Calculated properties

At the r2SCAN+rVV10 with HSE06 band edges level, a film of In(001) on Ag<sub>2</sub>SiS<sub>3</sub>(001) (remark: this method failed a lab check: a barrier's change between two metals on one substrate) shows an n-type Schottky barrier of 1.10 eV and a p-type Schottky barrier of 1.41 eV.
According to r2SCAN+rVV10 and r2SCAN, rhombohedral CdS (R3m, No. 160) has a C11 of 86.9 GPa, a C12 of 54.8 GPa, a C13 of 47.5 GPa, a C33 of 95.2 GPa, a C44 of 13.7 GPa and a C14 of -3.8 GPa.
At the CHGNet 0.3.0 (machine-learned potential) level, tetragonal BaNi<sub>2</sub>P<sub>2</sub> (I4/mmm, No. 139) (pressurized to 1.5 GPa) shows a frequency of the lowest Γ-point optical mode (negative values denote imaginary frequencies) of 86.22 cm-1.
According to PBEsol, rhombohedral Hf<sub>2</sub>Fe<sub>3</sub>As<sub>2</sub> (R3m, No. 160) has a formation energy of -0.51 eV/atom.
At the r2SCAN+rVV10 level, monoclinic Sr<sub>3</sub>ScZr<sub>2</sub>As<sub>6</sub> (C2/m, No. 12) shows an electronic density of states at the Fermi level N(E<sub>F</sub>) of 0.23 per eV per atom.
According to Boltzmann equation in r2SCAN+rVV10, orthorhombic ordered Mg<sub>0.5</sub>Zn<sub>0.5</sub>S (Pna2<sub>1</sub>, No. 33) (temperature: 300) has an average lattice thermal conductivity at 300 K from the Boltzmann transport equation with r2SCAN of 12.76 W m⁻¹ K⁻¹, a 300 K lattice thermal conductivity (LTC) in the lowest-κ direction from r2SCAN Boltzmann transport calculations of 12.01 W m⁻¹ K⁻¹, a max-to-min anisotropy ratio of the phonon thermal conductivity at 300 K from r²SCAN BTE calculations of 1.14, a mean relative phonon linewidth at 300 K (BTE, r2SCAN) of 1.10 % and a r2SCAN BTE coherent share of κ<sub>lat</sub> at 300 K of 1.39 %.
According to r2SCAN shifted to the HSE06 gap, rhombohedral KBa<sub>3</sub>RhO<sub>6</sub> (R-3c, No. 167) has a theoretical absorption edge offset above E<sub>g</sub> of 0.01 eV, a direct absorption onset at α = 10 μm⁻¹ of 1.38 eV, an α<sub>direct</sub> at λ = 589 nm of 0.00 per μm and a η<sub>max</sub> of an ideal 0.5 μm thick solar cell (direct transitions only) of 24.6 %.
According to HSE06, monoclinic BaAu<sub>2</sub>GeSe<sub>2</sub>S<sub>2</sub> (C2, No. 5) has a theoretical band gap of 1.41 eV.
According to r²SCAN, hexagonal Cu<sub>6</sub>In<sub>2</sub>SnSb (P-6m2, No. 187) has a ρ of 8.254 g/cm3, a mean distance to the closest neighbouring atom of 2.544 Å, a unit-cell parameter a of 4.340 Å, a unit cell dimension c of 10.50 Å and a mean Cu-site bond distance (CN = 11) of 2.768 Å.
According to r²SCAN, orthorhombic MnGeO (Imm2, No. 44) (at a temperature of 300 K) has a wavenumber below which vibrational modes carry 50% of the heat current of 62 cm-1 and a wavenumber below which vibrational modes carry 90% of the heat current of 217 cm-1.
In the lab, YCo9Si4 (I4/mcm) shows a net moment of 0.114 μB/atom (roughly, at 2 K, from an Arrott plot of magnetisation, on a polycrystal). At the r²SCAN level, tetragonal YCo<sub>9</sub>Si<sub>4</sub> (I4/mcm, No. 140) shows a maximum local magnetic moment of 1.65 μ_B, a spontaneous magnetization of 0.69 T, an abs(P(E<sub>F</sub>)) of 58 % and an energy by which FM order is favored over the best competing order of 21 meV per magnetic atom.
At the r²SCAN level, WCo2B4 (Immm) shows a λ⟨ω²⟩ of 362 meV² and a r2SCAN logarithmically averaged phonon energy ħω_log of 32.5 meV.
At the PBEsol level, the (11-20) facet of rhombohedral ordered Sn<sub>0.25</sub>Ge<sub>0.75</sub>Se<sub>0.75</sub>Te<sub>0.25</sub> (R3m, No. 160) (4.0 Å thick) shows a surface energy σ of 0.26 J m-2.
According to r²SCAN, tetragonal Ti<sub>2</sub>MnPd (P4/mmm, No. 123) has a C11 of 287 GPa, a C12 of 111 GPa, a C13 of 154 GPa, a C33 of 234 GPa, a C44 of 63.3 GPa and a C66 of 52.0 GPa.
According to r2SCAN with HSE06 band edges, a calcium vacancy defect in cubic antiperovskite Ca<sub>3</sub>GeO (Pm-3m, No. 221) (in the growth limit that most favours this defect) has a defect formation energy at mid-gap of 0.16 eV.
According to r2SCAN+rVV10, NaP15 (P-1) has a nearest-neighbour P–P distance of 2.16 Å and a Na–P nearest-neighbor distance of 2.96 Å.